Computed values

r²SCAN+rVV10 gives orthorhombic LiPaO$_3$ [Immm] an E$_{form}$ of -3.35 eV per atom. rev-vdW-DF2 gives monoclinic Y$_2$Se$_3$Br [C2/m] a crystal density of 4.84 g/cc and an E$_{hull}$ (compound itself excluded from the hull) of 33 meV atom⁻¹. As measured, BaF2 (Fm-3m) has a thermal conductivity of 11.7 W/(m K) (cubic, 286 K). PET-OMAD-S (machine-learned potential) predicts that frankdicksonite (BaF$_2$) has a Tr(κ$_L$)/3 at room temperature of 5.498 W/(m·K) and a mean phonon thermal conductivity κ$_{ph}$ at room temperature, excluding phonon-isotope scattering of 5.509 W/(m·K). r2SCAN gives rhombohedral Cs$_4$P$_2$O$_7$ [R3m] an E$_{form}$ of -2.35 eV per atom. r2SCAN predicts that orthorhombic AlOI [Pmmn] has a conduction-band density of states effective mass of 1.68 m0, an electron effective mass in the lightest direction of 0.43 m0, an electron effective mass in the heaviest direction of 3.81 m0, a splitting between the lowest and next conduction bands at the conduction band minimum of 0.73 eV, a DOS effective mass m$_d$* for holes of 2.51 m0 and a m$_h$* along the lightest direction of 0.25 m0. r²SCAN+D4 gives monoclinic CN$_2$S$_2$Br$_2$ [P2$_1$/m] a net magnetic moment μ of 0.00 μ_B/atom. When ZrN (Fm-3m) is measured, the linear thermal expansion coefficient is 7.2 10⁻⁶/K (mean). PBEsol, quasi-harmonic to first order predicts that cubic ZrN has a direction-averaged linear CTE at room temperature from PBEsol of 6.4 ×10⁻⁶ K⁻¹, an average α$_L$ (PBEsol, 300–1000 K) of 7.6 ×10⁻⁶ K⁻¹, a mode-averaged Grüneisen parameter at room temperature calculated with the PBEsol functional of 1.80 and a thermal pressure coefficient αK_T at room temperature (PBEsol) of 5.03 MPa/K. HSE06 gives tetragonal BaPbW$_2$O$_8$ [I$\bar{4}$] a calculated E$_g$ of 4.77 eV. PBE predicts that B2S2O9 [C2] has a crystal density of 2.36 g/cc and a cohesive energy per atom of 5.18 eV per atom. As measured, ZnTe (F-43m) has a volume of 28.22 Å³/atom (diffraction). bond-order (force field) gives zincblende ZnTe a mean atomic volume of 27.4 A^3/atom. PBEsol with the coupling to phonons predicts that tetragonal NaZnSb [P4/nmm] has a Sommerfeld coefficient of 1.72 mJ/(mol K²). PBE gives tetragonal YC$_2$ (at 12 GPa) a density of states N(E) averaged over approximately E$_F$ ± 0.2 eV of 0.242 states/eV per atom and a mean Fermi speed of 9.766 10⁵ m/s.